Calculated properties

Task: estimate the DFT-r2SCAN result for Ca$_{2}$Zn$_{7}$ in R$\bar{3}$m, #166.
Answer: energy above hull 6 meV/atom, cohesive energy 1.88 eV/atom, states at Fermi level 0.31 per eV per atom, unenhanced Sommerfeld coefficient 6.48 mJ/(mol K²) and density 5.56 g/cm³

Q: What does r2SCAN, quasi-harmonic to first order, at constant pressure, with the electrons' part, if any give for CuBe3AlO5 in P63mc?
A: The heat capacity at constant pressure at 300 K by r2SCAN is 151 J/(mol K).

Q: What does DFT-r2SCAN give for AuGe$_{4}$Pd$_{3}$Y$_{2}$ in P$\bar{4}$m2, #115?
A: The energy above hull is 45 meV/atom, the cohesive energy is 4.68 eV/atom, the states at Fermi level is 0.37 per eV per atom, the unenhanced Sommerfeld coefficient is 8.7 mJ/(mol K²), the density is 8.76 g/cm³ and the formation energy with spin-orbit coupling is -0.737 eV/atom.

Task: estimate the DFT-r2SCAN result for CoLa$_{4}$ in I4$_{1}$/amd, #141.
Answer: energy above hull 0.0 meV/atom, cohesive energy 4.14 eV/atom, states at Fermi level 1.18 per eV per atom, unenhanced Sommerfeld coefficient 13.90 mJ/(mol K²) and density 6.20 g/cm³

Task: estimate the PET-MAD, harmonic, on a structure that the potential relaxed and DFT didn't result for Cu$_{3}$GaO$_{6}$ in C2/m, #12.
Answer: ratio of the lowest phonon gap's upper edge to its lower (1 if there is no gap) by a learned potential 1.02, zero-point energy by a learned potential 70.5 meV per atom and vibrational entropy at 298 K by a learned potential 179 J/(mol K)

Q: What does DFT-r2SCAN give for TaRhPd2 in P4/mmm?
A: The energy above hull is 27 meV/atom, the cohesive energy is 5.91 eV/atom, the states at Fermi level is 0.14 per eV per atom, the unenhanced Sommerfeld coefficient is 1.36 mJ/(mol K²), the density is 13.81 g/cm³ and the formation energy with spin-orbit coupling is -0.513 eV/atom.

Task: estimate the DFT-r2SCAN result for Ag4Au4Sb in I4/mmm.
Answer: energy above hull 62 meV/atom, cohesive energy 3.09 eV/atom, states at Fermi level 0.29 per eV per atom, unenhanced Sommerfeld coefficient 6.21 mJ/(mol K²), density 13.57 g/cm³ and formation energy with spin-orbit coupling -0.006 eV/atom

Task: estimate the DFT-PBEsol result for trigonal BaSi$_{2}$.
Answer: lowest optical phonon at the zone centre (negative if imaginary) 145.0 cm⁻¹, mean linear thermal expansion coefficient at 300 K 10.51 10⁻⁶/K, thermal expansion coefficient across the c axis at 300 K 12.25 10⁻⁶/K, thermal expansion coefficient along the c axis at 300 K 7.048 10⁻⁶/K, mean Grüneisen parameter at 300 K 1.144 and heat capacity at constant pressure at 300 K 69.72 J/(mol K)
Measurements on BaSi2 (Pnma) find a linear thermal expansion coefficient of 8.2 10⁻⁶/K (293 to 923 K) and a linear thermal expansion coefficient of 8.4 10⁻⁶/K (300 to 1373 K).

Task: estimate the DFT-r2SCAN result for amorphous Fe68W12Hf11P9 (remark: a learned potential made the glass).
Answer: vibrational entropy at 300 K 3.84 k_B per atom and zero-point energy 34.5 meV/atom

Task: estimate the DFT-r2SCAN result for Ca2BiGaO6 in P21/c.
Answer: isochoric heat capacity (50 K) 27 J/(mol K), isochoric heat capacity (100 K) 85 J/(mol K), isochoric heat capacity (200 K) 164 J/(mol K), isochoric heat capacity (298 K) 201 J/(mol K), isochoric heat capacity (600 K) 235 J/(mol K) and isochoric heat capacity (1000 K) 244 J/(mol K)

Q: What does DFT-r2SCAN give for Y2NiZn in Amm2?
A: The energy above hull is 38 meV/atom, the cohesive energy is 3.93 eV/atom, the states at Fermi level is 0.85 per eV per atom, the unenhanced Sommerfeld coefficient is 8.04 mJ/(mol K²) and the density is 5.76 g/cm³.

Task: estimate the PBEsol+DMFT result for Ir$_{7}$Ni$_{2}$ in P$\bar{3}$1m, #162 (in the Co$_{7}$Ni$_{2}$ lattice).
Answer: electronic heat capacity coefficient γ 17.865 mJ/(mol K²)

Task: estimate the PBEsol+DMFT result for As$_{2}$HfNi$_{2}$ in P$\bar{3}$m1, #164.
Answer: electronic heat capacity coefficient γ 7.485 mJ/(mol K²)

Q: What does PBEsol+DMFT give for Al$_{2}$Co in Fm$\bar{3}$m, #225?
A: The electronic heat capacity coefficient γ is 5.619 mJ/(mol K²).

Q: What does PBEsol+DMFT give for a (0 0 1)-oriented surface of As$_{2}$Ni$_{4}$Y in P4$_{2}$/mnm, #136 (3.7 Å thick layer)?
A: The electronic heat capacity coefficient γ is 26.642 mJ/(mol K²).

Q: What does DFT-r2SCAN give for Au$_{6}$GeSn$_{12}$ in R$\bar{3}$, #148?
A: The energy above hull is 72 meV/atom, the cohesive energy is 3.36 eV/atom, the states at Fermi level is 0.32 per eV per atom, the unenhanced Sommerfeld coefficient is 14.6 mJ/(mol K²), the density is 8.88 g/cm³ and the formation energy with spin-orbit coupling is -0.031 eV/atom.

Q: What does PBEsol+SOC give for 1T-NiTe2 in P-3m1?
A: The superconducting gap is 0.039 meV, the London penetration depth is 46 nm, the coherence length is 2500 nm, the Sommerfeld coefficient with phonon enhancement is 5.0 mJ/(K² mol of formula units), the states of both spins at Fermi level is 0.51 per eV per atom and the plasma energy is 5.0 eV.
Measurements on it find a Sommerfeld coefficient of 4.59 mJ/(mol K²) (from the low-temperature heat capacity, on a single crystal).

Q: What does DFT-r2SCAN give for GaRuV$_{2}$ in F$\bar{4}$3m, #216?
A: The energy above hull is 13 meV/atom, the cohesive energy is 5.03 eV/atom, the states at Fermi level is 0.34 per eV per atom, the unenhanced Sommerfeld coefficient is 3.20 mJ/(mol K²) and the density is 8.26 g/cm³.

Task: estimate the DFT-r2SCAN result for Pd$_{4}$Ti$_{3}$Zn$_{2}$ in C2/m, #12.
Answer: energy above hull 23 meV/atom, cohesive energy 4.27 eV/atom, states at Fermi level 0.53 per eV per atom, unenhanced Sommerfeld coefficient 11.25 mJ/(mol K²) and density 8.68 g/cm³

Task: estimate the PBEsol+DMFT result for a (0 0 1)-oriented surface of F$_{3}$Nb$_{2}$O$_{2}$ in C2/c, #15 (8.1 Å thick layer).
Answer: electronic heat capacity coefficient γ 22.435 mJ/(mol K²)

Q: What does DFT-r2SCAN give for YMgZnIn in F-43m?
A: The energy above hull is 87 meV/atom, the cohesive energy is 2.79 eV/atom, the states at Fermi level is 0.25 per eV per atom, the unenhanced Sommerfeld coefficient is 2.32 mJ/(mol K²) and the density is 5.52 g/cm³.

Task: estimate the PBEsol+DMFT result for a (1 1 0)-oriented surface of Se$_{4}$Ti$_{3}$ in C2/m, #12 (10.0 Å thick layer).
Answer: electronic heat capacity coefficient γ 19.838 mJ/(mol K²)

Q: What does DFT-r2SCAN give for Y2PdPt4Ga3 in P-4m2?
A: The energy above hull is 71 meV/atom, the cohesive energy is 5.35 eV/atom, the states at Fermi level is 0.37 per eV per atom, the unenhanced Sommerfeld coefficient is 8.7 mJ/(mol K²), the density is 11.55 g/cm³ and the formation energy with spin-orbit coupling is -0.972 eV/atom.

Task: estimate the PBEsol+DMFT result for Al$_{2}$FePt in P4/mmm, #123.
Answer: electronic heat capacity coefficient γ 2.456 mJ/(mol K²)